Computed values

HSE06 predicts that AlBAs2 (R3m) (+1.6% biaxial strain in the (0001) plane) has a calculated E_gap of 1.18 eV.
BLYP gives NaLaSn2O6 (I-42m, no. 121) a hole effective mass (harmonic mean over directions) of 1.345 mₑ.
r²SCAN gives BaO (P63/mmc) a mass density of 5.12 g/cm^3, a signed distance to the hull of all other phases (positive above) of 42 meV per atom and an atomisation energy per atom of 5.16 eV atom⁻¹. In the lab, BaO (Fm-3m) shows a cohesive energy of 984 kJ/mol, or 5.1 eV per atom (heats of formation). In the lab, BaO (rock salt, Fm-3m) shows a density of 5.992 g/cm³ (298 K, X-ray density).
HSE06 gives Pb4SnSe5 (I4/m, no. 87) a calculated minimum direct band gap of 0.41 eV.
PBE predicts that Li2MgGa2 (I4_1/amd, no. 141) has a mass density of 3.12 g/cm^3, a signed distance to the hull of all other phases (positive above) of 141 meV per atom, an atomisation energy per atom of 2.13 eV atom⁻¹ and an electronic DOS g(E_F) of 0.28 per eV per atom.
PBEsol+U+V gives FeCrO3 (R-3) (element: Fe) a mean U_LR of 6.00 eV, an average intersite interaction V with the ligands from linear-response theory of 0.97 eV and a d-orbital contribution to the valence band maximum from PBEsol+U+V of 20 %.
r²SCAN predicts that Li3MgOsO5 (C2/c) has a largest local moment of 1.25 μ_B and a μ_0M of 0.00 T.
Boltzmann equation in PET-MAD, on a structure that the potential relaxed and DFT didn't predicts that Ag2Hg2GeO4 (C2, no. 5) (temperature: 300) has a relative weight of the Wigner coherence term in κ_lat at room temperature (BTE with an ML interatomic potential) of 8 %, a four-phonon scattering fraction for heat-carrying phonons at room temperature (BTE, MLIP) of 13 % and a phonon mean-free-path at a normalised accumulated thermal conductivity of 0.5 at room temperature (Peierls–Boltzmann equation, ML interatomic potential) of 38.0 nm.
r2SCAN, of the electrons alone, at long wavelengths gives sodium tetrabromoaluminate (I-42m, no. 121) a linear birefringence of 0.009 and an index of refraction (n) of 1.661.
r2SCAN+rVV10 predicts that γ-silver sulfide iodide has a total magnetic moment per atom of 0.00 μB/atom.
r²SCAN predicts that Ca2Au4CdSn (Amm2, no. 38) has a shear modulus of 19 GPa and a Young's modulus (Y) of 52 GPa.
r²SCAN gives NiMn2TaO6 (P1, no. 1) (remark: the magnetic order is undecided) a total magnetic moment per atom of 0.00 μB/atom.
r²SCAN gives BeCrF3 (Pm-3m, no. 221) a mass density of 4.21 g/cm^3, an atomisation energy per atom of 4.27 eV atom⁻¹ and an electronic DOS g(E_F) of 0.076 per eV per atom.
r²SCAN predicts that WC-type tantalum carbide (P-6m2, no. 187) has an atomic volume of 11.5 Å^3/atom. As measured, TaC (Fm-3m) has a volume of 11.04 Å³/atom (diffraction).
PBEsol predicts that diniobium carbide (P-3m1, no. 164) has a DOS within ~0.2 eV of E_F of 0.479 states/eV per atom, a G_Hill of 57.06 GPa, a Young's modulus (Voigt–Reuss–Hill average) of 158.3 GPa, a second-order elastic constant C11 of 427.9 GPa, a second-order elastic constant C12 of 152.8 GPa and a second-order elastic constant C13 of 128.6 GPa.
PBEsol gives a (110) slab of ordered Sn0.25Si0.75 (C2/m, no. 12) (slab thickness 11.6 Å, H-passivated) an E_surf with the bulk solid and H2 molecules as reference states of 0.251 J/m².
revPBE+D3(BJ) predicts that ordered Ga0.5Al0.5N (P4/mmm, no. 123) (ε = +1.5% along [110], all other strain components zero) has a calculated E_gap of 1.11 eV.
HSE06@PBE gives NaLiGe2Ta2O10 (C2) (at 2 GPa) a calculated lowest direct band-gap energy E_dir of 5.362 eV.
PBE predicts that Li3InF6 (R3, no. 146) has a mass density of 3.69 g/cm^3, a signed distance to the hull of all other phases (positive above) of 12 meV per atom and an atomisation energy per atom of 4.17 eV atom⁻¹.
r2SCAN+rVV10 predicts that Ba2MgCl6 (I4/m) has an atomic volume of 25.6 Å^3/atom.
r²SCAN predicts that Mg2Ga2O5 (P2_1, no. 4) has a r2SCAN electronic dielectric constant of 2.90.
r²SCAN predicts that Zr5Co3Ni (I4mm) has a ΔH_f of -0.28 eV atom⁻¹.
r2SCAN+U predicts that vanadium monoxide (Cm, no. 8) has a largest local moment of 2.14 μ_B.
r²SCAN predicts that LiSrH2F (P-3m1, no. 164) has a ΔH_f of -1.65 eV atom⁻¹.
r²SCAN gives scheelite samarium vanadate a ΔH_f of -3.27 eV atom⁻¹.
r2SCAN+rVV10 gives BiScN2 (R-3m, no. 166) an atomic volume of 13.9 Å^3/atom.
r²SCAN gives CoCuAl3 (P3m1, no. 156) (remark: without LO-TO splitting) a top zone-centre optical mode of 390 cm-1.
r²SCAN gives Sr2FeH6 (Fm-3m) a mass density of 3.88 g/cm^3, a signed distance to the hull of all other phases (positive above) of -140 meV per atom and an atomisation energy per atom of 3.05 eV atom⁻¹.
PET-OMat-S (machine-learned potential) gives Hf2ZrCN2 (P-3m1, no. 164) (remark: without LO-TO splitting) a top zone-centre optical mode of 599 cm-1.
HSE06 gives ordered CuI0.75Br0.25 (P-43m, no. 215) (remark: doubtful: it includes the strain energy of another functional's geometry) a mixing enthalpy with respect to F-43m CuBr and F-43m CuI of 5.279 meV per atom.
PBEsol predicts that Sr2Sn (Pnma, no. 62) has a bulk modulus of 25 GPa.
r²SCAN predicts that Ba2Mo5O8N (P4/mmm, no. 123) has a mass density of 7.35 g/cm^3, an atomisation energy per atom of 5.85 eV atom⁻¹ and an electronic DOS g(E_F) of 0.415 per eV per atom.